Simulation summary

Q: What does PBEsol+DMFT give for Co4Pd3Pt2 (space group C2/m)?
A: The electronic specific-heat coefficient γ is 236.25 mJ/(mol K²).

Task: estimate the PBEsol+DMFT result for CaNi2As2 (space group I4/mmm) (in the unit cell of CaRu2As2).
Answer: electronic specific-heat coefficient γ 7.520 mJ/(mol K²)
In the lab, CaNi2As2 (I4/mmm) shows a Sommerfeld coefficient of 9.3 mJ/(mol K²) (from 2 to 10 K, from the heat capacity, on a single crystal).

Q: What does PBEsol+DMFT give for Mg2La2Pd (space group I4/mmm) (under biaxial strain of +3% in the (001) plane)?
A: The electronic specific-heat coefficient γ is 10.255 mJ/(mol K²).

Q: What does PBEsol+DMFT give for MoPt2 (space group Immm)?
A: The electronic specific-heat coefficient γ is 4.701 mJ/(mol K²).

Task: estimate the PBEsol+DMFT result for Mo2Al3 (space group P4/m).
Answer: electronic specific-heat coefficient γ 9.275 mJ/(mol K²)

Q: What does PBEsol+DMFT give for MnCo2Al4 (space group P4/mmm) (remark: not the ground state)?
A: The electronic specific-heat coefficient γ is 41.181 mJ/(mol K²).

Q: What does PBEsol+DMFT give for CrNi4 (space group I4/m)?
A: The electronic specific-heat coefficient γ is 26.755 mJ/(mol K²).

Task: estimate the PBEsol+DMFT result for NbCo2Ir (space group Fm-3m).
Answer: electronic specific-heat coefficient γ 129.28 mJ/(mol K²)

Q: What does PBEsol+DMFT give for ScNbSn (space group P4/nmm)?
A: The electronic specific-heat coefficient γ is 9.315 mJ/(mol K²).

Task: estimate the PBEsol+DMFT result for WVO4 (space group I41md) (uniaxial strain ∥ [100]: +3%).
Answer: electronic specific-heat coefficient γ 13.608 mJ/(mol K²)

Task: estimate the PBEsol+DMFT result for HfNbVTe6 (space group P3m1).
Answer: electronic specific-heat coefficient γ 28.530 mJ/(mol K²)

Task: estimate the PBEsol+DMFT result for CoIr (space group P3m1).
Answer: electronic specific-heat coefficient γ 19.994 mJ/(mol K²)

Q: What does PBEsol+DMFT give for dhcp Pd?
A: The electronic specific-heat coefficient γ is 7.604 mJ/(mol K²).
In the lab, Pd (Fm-3m) shows a Sommerfeld coefficient of 9.42 mJ/(mol K²) (low-temperature calorimetry).

Q: What does PBEsol+DMFT give for V2C (space group P-31m)?
A: The electronic specific-heat coefficient γ is 3.771 mJ/(mol K²).
Experiment gives VC0.5 (alloy, orthorhombic, Pbcn) a Sommerfeld coefficient of 2.27 mJ/(mol K²).

Task: estimate the PBEsol+DMFT result for SrYMg4Co2 (space group Amm2) (in the unit cell of SrYMg4Pt2).
Answer: electronic specific-heat coefficient γ 28.160 mJ/(mol K²)

Q: What does PBEsol+DMFT give for Ta2CrRuN2 (space group P4mm)?
A: The electronic specific-heat coefficient γ is 23.196 mJ/(mol K²).

Task: estimate the PBEsol+DMFT result for Ti2TaSn (space group P4/mmm).
Answer: electronic specific-heat coefficient γ 6.732 mJ/(mol K²)

Q: What does PBEsol+DMFT give for Co2Al2Si (space group P-3m1) (uniaxial strain ∥ [0001]: +1%)?
A: The electronic specific-heat coefficient γ is 8.790 mJ/(mol K²).

Task: estimate the PBEsol+DMFT result for TaFeGa5 (space group P4/mmm).
Answer: electronic specific-heat coefficient γ 9.639 mJ/(mol K²)

Q: What does PBEsol+DMFT give for PdSb2 (space group Fm-3m)?
A: The electronic specific-heat coefficient γ is 2.274 mJ/(mol K²).

Task: estimate the PBEsol+DMFT result for HfNbC2 (space group R-3m) (under biaxial strain of +1% in the (11-20) plane).
Answer: electronic specific-heat coefficient γ 3.292 mJ/(mol K²)

Q: What does PBEsol+DMFT give for V6W (space group P-1)?
A: The electronic specific-heat coefficient γ is 32.606 mJ/(mol K²).

Task: estimate the PBEsol+DMFT result for Ba2Cu3BiO6 (space group P4/mmm) (remark: doubtful: the run may have ended in a false, metastable or unconverged electronic or spin state).
Answer: electronic specific-heat coefficient γ 38.24 mJ/(mol K²)

Q: What does PBEsol+DMFT give for RuNi3Co2 (space group P3m1)?
A: The electronic specific-heat coefficient γ is 66.06 mJ/(mol K²).